{"compound": "EuOBr", "space_group": "P4/nmm", "method": "r²SCAN+rVV10", "net magnetic moment [μB/atom]": 2.0}
{"compound": "Pt4PdFeP", "space_group": "P4/mmm, no. 123", "method": "r²SCAN", "net magnetic moment [μB/atom]": 0.0}
{"compound": "Tl6Co5Mn", "space_group": "Cmmm, no. 65", "system": "+1% biaxial strain in the (001) plane", "method": "PBEsol", "net magnetic moment [μB/atom]": 0.6}
{"compound": "NiK2Sr2O2S2", "space_group": "I4/mmm, no. 139", "method": "PBEsol", "net magnetic moment [μB/atom]": 0.1}
{"compound": "HgK6Cl8", "space_group": "Fm-3m, no. 225", "method": "r²SCAN+rVV10", "net magnetic moment [μB/atom]": 0.0}
{"compound": "ScCrIr4Ga2", "space_group": "P4/mmm", "method": "r²SCAN", "net magnetic moment [μB/atom]": 0.0}
{"compound": "Pd5Pt2Fe3", "space_group": "P4/mmm, no. 123", "method": "PBEsol", "net magnetic moment [μB/atom]": 1.1}
{"compound": "MoHfO4", "space_group": "Pc, no. 7", "method": "r²SCAN+U", "remark": "the magnetic order is undecided", "net magnetic moment [μB/atom]": 0.3}
{"compound": "Al6RhCo5", "space_group": "Cmmm, no. 65", "method": "r²SCAN", "net magnetic moment [μB/atom]": 0.0}
{"compound": "InGd3O6", "space_group": "Cmc21, no. 36", "method": "r²SCAN", "net magnetic moment [μB/atom]": 0.0}
{"compound": "Nb24ScLa7O72", "space_group": "Cm, no. 8", "method": "r²SCAN", "net magnetic moment [μB/atom]": 0.0}
{"compound": "iridium trisilicide", "space_group": "P63mc, no. 186", "method": "BLYP", "net magnetic moment [μB/atom]": 0.0}
{"compound": "stannite Cu2MnSnS4", "space_group": "I-42m", "system": "+1% uniaxial strain along [001]", "method": "LDA", "net magnetic moment [μB/atom]": 0.6, "expt.": "unstrained Cu2MnSnS4 (I-42m): saturation moment per atom 0.5875 μB (in a saturating field, 1.4 K, vibrating-sample magnetometry)"}
{"compound": "SmLiSe2", "space_group": "R-3m, no. 166", "method": "r²SCAN", "remark": "4f moments left out", "net magnetic moment [μB/atom]": 0.0}
{"compound": "AlCu2Ti2", "space_group": "P42/mnm, no. 136", "method": "r²SCAN", "net magnetic moment [μB/atom]": 0.2}
{"compound": "L21 GaMnCo2", "method": "vdW-DF-cx", "net magnetic moment [μB/atom]": 1.0, "expt.": "saturation moment per atom 1.01 μB (L21, spontaneous magnetisation at 4.2 or 5 K)"}
{"compound": "Co2CrCa4C5", "space_group": "C2/m, no. 12", "method": "r²SCAN", "net magnetic moment [μB/atom]": 0.0}
{"compound": "InAlO3", "space_group": "R-3", "method": "r²SCAN", "net magnetic moment [μB/atom]": 0.0}
{"compound": "CoV2BaO8 (10-10) surface", "space_group": "P-3, no. 147", "system": "13.4 Å film", "method": "r²SCAN", "net magnetic moment [μB/atom]": 0.1}
{"compound": "BiPdIrO6", "space_group": "P42nm", "method": "r²SCAN", "net magnetic moment [μB/atom]": 0.1}
{"compound": "Sr4Pt5Cd", "space_group": "C2/m", "method": "PBEsol", "net magnetic moment [μB/atom]": 0.0}
{"compound": "Al3MnSc3Si2", "space_group": "P-62m, no. 189", "method": "r²SCAN", "net magnetic moment [μB/atom]": 0.0}
{"compound": "sodium hexafluoroniobate", "space_group": "R-3, no. 148", "method": "r²SCAN", "net magnetic moment [μB/atom]": 0.0}
{"compound": "PuUCa2P4", "space_group": "P2/m, no. 10", "method": "r²SCAN", "net magnetic moment [μB/atom]": 0.8}